Compound, Space group, Case, Functional, V/N [Å^3/atom], observed
Hg9(AsO4)4, R3c, -, r2SCAN meta-GGA, 15, -
NbMo2O6, P4_2nm, -, r²SCAN+U, 12, -
RbPdInCl6, P312, -, r²SCAN+rVV10, 30, -
C14H22, P2_1/c, -, r²SCAN+rVV10, 8, "volume 8.55 Å³/atom (173 K, diffraction)"
Pb3Cu2O5, Immm, -, SevenNet-l3i5 (machine-learned potential), 15, -
Y3AuIn3, C2/m, -, r2SCAN meta-GGA, 26, -
rubidium ruthenate (Rb2RuO4), Pnma, -, r2SCAN meta-GGA, 20, -
CuGeSiBAs4, I-4, -, HSE06 hybrid DFT, 19, -
Ga5Sb2As3, I-4m2, -, r2SCAN meta-GGA, 25, -
Ti2WPt3, P3m1, -, DFT (PBEsol), 15, -
Rb2K3AgBr6, C2/m, -, r²SCAN+rVV10, 34, -
magnesium chromate (MgCrO4), Cmcm, -, r2SCAN meta-GGA, 12, volume 11.78 Å³/atom (diffraction)
Ga3NSb2, F222, -, HSE06 hybrid DFT, 22, -
GeSc2S2Te2, Imm2, -, r2SCAN meta-GGA, 25, -
MgZn3O4, P-4m2, +1% (001) biaxial strain, DFT (PBEsol), 12, -
C32H36Al2Cl2CrN2S2, P-1, -, r²SCAN+rVV10, 10, -